Simulation summary

At the r2SCAN+rVV10 level, Cs$_{2}$ReBr$_{2}$Cl$_{4}$ (I4/mmm, #139) shows a 3p-projected electron count per Cl site in the occupied bands of 5.5 and an occupied Cl 3p band center relative to the valence band maximum of -2.70 eV. According to r2SCAN meta-GGA, a neutral F vacancy in Li2WF6 (P-31m) (27-atom cell, from the pure elements) has an energy of formation of 6.00 eV. At the r2SCAN+rVV10 level, SrBi$_{2}$Cu$_{2}$O$_{4}$Te$_{2}$ (I4/mmm, #139) shows a volume per atom of 19.5 Å³/atom. At the r2SCAN+rVV10 level, RbUTiTe$_{5}$ (Pmma, #51) shows a magnitude of m$_{s}$(U) with SOC of 2.05 μB and a magnitude of m$_{s}$(Ti) with SOC of 0.31 μB. According to r2SCAN meta-GGA, MgPd$_{2}$Au (P4/mmm, #123) has a small-sphere absorption in water over the 400–700 nm range of 18 μm²/μm³ and a small-sphere absorption in water over the 700–1350 nm range of 7.0 μm²/μm³. At the r2SCAN meta-GGA level, tetragonal CsN$_{3}$ shows an average net Bader charge per Cs atom of 0.88 e and an average net Bader charge per N atom of -0.29 e. At the r2SCAN+rVV10 level, Cl6 Cs1 K1 Np1 (P-31c, trigonal) shows a total magnetic moment per atom of 0.33 μ_B/atom. According to r2SCAN+rVV10 with HSE06 band edges, a K vacancy in K$_{8}$At$_{5}$Br$_{3}$ (R-3m, #166) (Wyckoff position 18h (0.16, 0.84, 0.59)) has an emission FWHM at room temperature for electron capture in charge state 0 of 0.57 eV. At the Eliashberg theory (on r2SCAN's linear response, with PBEsol's spin-orbit correction) level, Sc$_{5}$GeTe$_{5}$ (C2/m, #12) shows an electronic heat capacity coefficient calculated with r2SCAN, after any correction for spin-orbit interaction of 8.81 mJ/(mol K²), a superconducting transition temperature from anisotropic Eliashberg theory in r2SCAN, including any correction for spin-orbit coupling of 0.0 K, an electron-phonon coupling constant λ of 0.17, an isotropic Migdal–Eliashberg critical temperature of 0.0 K, a λ⟨ω²⟩ (r2SCAN, with any SOC correction) of 71 meV² and an ω$_{log}$ (r2SCAN, with any SOC correction) of 16.7 meV. At the DFT (PBEsol) level, CsAgO$_{2}$ (Pmmm, #47) (remark: doubtful) shows a relative permittivity ε$_{r}$ (electronic contribution, averaged over directions) of 5.630 and a long-wavelength refractive index n$_{∞}$ averaged over polarisation directions of 2.373. At the DFT-LDA level, Ti2HgCl4 (C2/m) (at 1 GPa) shows a volume per atom of 21.4 Å³/atom. At the r2SCAN meta-GGA level, Zr migration by the interstitial mechanism in GeO2 (P3121) (α-quartz, charge +4) shows an E$_{mig}$ along [0 0 1] of 1.06 eV and an upper limit on E$_{mig}$ for 3D diffusion of 1.49 eV. At the r2SCAN meta-GGA level, VRh2Pt (P4/mmm) shows a maximum local spin magnetic moment μ$_{spin}$ within a sphere of 0.89 μB. At the HLE16 level, Sr4CaTe5 (I4/mmm) shows a relative permittivity ε$_{r}$ (electronic contribution, averaged over directions) of 4.876 and a long-wavelength refractive index n$_{∞}$ averaged over polarisation directions of 2.208. According to r2SCAN meta-GGA, Au$_{3}$SnSb$_{2}$ (I4/mmm, #139) has an elastic shear modulus of 20.4 GPa, a Young modulus of 56.3 GPa, a Poisson's ratio of 0.38, a crystal density of 11.3 g/cm^3, a bulk modulus of 79.1 GPa and a universal anisotropy index (5G_V/G$_{R}$ + K$_{V}$/K$_{R}$ − 6) of 6.5. According to DFT (PBEsol), a neutral Ga vacancy in ScNi$_{4}$Ga (F-43m, #216) (24-atom supercell, referenced to the pure elements) has an energy of formation of 2.34 eV. At the r2SCAN+rVV10 level, InGaBr3 (P21/c) shows a 5s-projected electron count per In site in the occupied bands of 1.9, an occupied In 5s band center relative to the valence band maximum of -2.27 eV, a 5p-projected electron count per In site in the occupied bands of 0.8, a 4s-projected electron count per Ga site in the occupied bands of 1.1, an occupied Ga 4s band center relative to the valence band maximum of -6.53 eV and a 4p-projected electron count per Ga site in the occupied bands of 1.7. As measured, Ag3AsO4 (P-43n) at ambient pressure has a band gap of 1.6 eV (powder). According to HSE06 hybrid DFT, Ag$_{3}$AsO$_{4}$ (P-43n, #218) (P = 4 GPa) (remark: doubtful) has a calculated energy band gap of 1.15 eV. At the r2SCAN+rVV10 level, K$_{2}$PbCl$_{4}$ (Pbam, #55) shows a volume per atom of 30.5 Å³/atom. At the r2SCAN+rVV10 level, IrS4 (P21/c) (at 600 K) shows a frequency at which the normalised accumulated lattice thermal conductivity reaches 50% of 43 cm⁻¹ and a frequency at which the normalised accumulated lattice thermal conductivity reaches 90% of 99 cm⁻¹. According to r2SCAN meta-GGA, the 193Ir Mössbauer parameters of Ni$_{3}$Ir (P6$_{3}$/mmc, #194) has an isomer shift (IS) at the Ir site relative to Ir metal of 0.60 mm/s. At the r2SCAN meta-GGA level, a (10-10) slab of LaMg$_{4}$Cu (P-62m, #189) (terminated by Mg over Mg and Mg) shows a work function Φ of 3.44 eV. According to r2SCAN+rVV10, Cs$_{2}$KGaI$_{4}$ (P2/m, #10) has a Ga–I nearest-neighbor distance of 3.38 Å, a K–I nearest-neighbor distance of 3.48 Å and a Cs–I nearest-neighbor distance of 3.75 Å. According to r2SCAN meta-GGA, CuCrZrSe$_{4}$ (Imma, #74) has an absolute value of eQV_zz/h at the chromium nucleus of 4.01 MHz, a highest NQR transition frequency for Cr of 2.15 MHz, a principal EFG component V$_{zz}$ at the Zr site of 1.74 ×10²¹ V/m², an EFG asymmetry parameter η at the Zr site of 0.83, an absolute value of eQV_zz/h at the zirconium nucleus of 7.39 MHz and a highest NQR transition frequency for Zr of 2.01 MHz.